We ran DFT-HSE06 on BiBO3 (bismuth orthoborate) (R3m) and found that its theoretical least direct gap is 4.86 eV. We ran DFT-HSE06 on K3ReNCl5 (P1) and found that its theoretical least direct gap is 2.22 eV. When LiZnAs (lithium zinc arsenide) (P63mc) is calculated with DFT-HSE06, the theoretical least direct gap is 1.45 eV. Experiment gives LiZnAs (F-43m) a band gap of 1.51 eV. When PbCu2SiS4 (P3121) is calculated with DFT-HSE06, the theoretical least direct gap is 2.49 eV and the theoretical band gap with spin-orbit coupling is 1.43 eV. Experiment gives PbCu2SiS4 (α, trigonal) a band gap of 1.69 eV. We ran DFT-r2SCAN on Tl4SnTe2Se (I4cm) and found that its theoretical least direct gap is 0.43 eV. We ran DFT-HSE06 on LaIBr2 (P21/m) and found that its theoretical least direct gap is 3.85 eV. We ran DFT-HSE06 on LiHS (lithium bisulfide) (P4122) and found that its theoretical least direct gap is 4.60 eV. We ran DFT-PBE on VP2O7 (Cm) and found that its theoretical least direct gap is 0.34 eV. When Rb4P21I (Cmcm) is calculated with DFT-HSE06, the theoretical least direct gap is 1.99 eV. When Ba2YbI6 (P-62m) is calculated with DFT-HSE06, the theoretical least direct gap is 2.48 eV. When KAgH2 (I4/mcm) is calculated with DFT-HSE06, the theoretical least direct gap is 2.69 eV. When Ag3HgAsO4 (P1) is calculated with HSE06+D3, the theoretical least direct gap is 2.43 eV, the density is 8.11 g/cm³ and the energy above competing phases is -8 meV/atom. When RbHgCl3 (P63/mmc) is calculated with r²SCAN+rVV10, the theoretical least direct gap is 2.53 eV. When ZnFeO2 (Pna21) is calculated with PBE+U, the theoretical least direct gap is 0.22 eV. We ran DFT-HSE06 on InCl (indium monochloride) (Fm-3m) and found that its theoretical least direct gap is 1.85 eV. When KSnBr3 (potassium tin tribromide) (Cmcm) is calculated with DFT-HSE06, the theoretical least direct gap is 2.89 eV. We ran DFT-HSE06 on ThClF3 (C2/m) and found that its theoretical least direct gap is 6.69 eV, its density is 5.33 g/cm³ and its energy above competing phases is 55 meV/atom. When CeThN2Te (P4/nmm) is calculated with DFT-HSE06, the theoretical least direct gap is 1.44 eV. When Tl2CdGeTe4 (I-42m) is calculated with DFT-HSE06, the theoretical least direct gap is 0.98 eV. When rhombohedral SbI3 (R-3) is calculated with DFT-HSE06, the theoretical least direct gap is 2.58 eV. Measurements on SbI3 (R-3) find a band gap of 2.3 eV. We ran r²SCANh on ZnIn2S4 (zinc thioindate) (I-4) and found that its theoretical least direct gap is 2.70 eV, its density is 4.16 g/cm³ and its energy above competing phases is 10 meV/atom. Experimentally, ZnIn2S4 ((III)a layered polytype, R3m) has a density of 4.42 g/cm³. Experimentally, ZnIn2S4 (hexagonal, P63mc) has a band gap of 2.4 eV (powder, UV-vis diffuse reflectance). When Ba2BiVO6 (Cmc21) is calculated with DFT-HSE06, the theoretical least direct gap is 4.03 eV. When Ga2SiAs2 (Imm2) is calculated with DFT-HSE06, the theoretical least direct gap is 1.66 eV. We ran DFT-HSE06 on La2MgZrO6 (Fm-3m) and found that its theoretical least direct gap is 4.24 eV.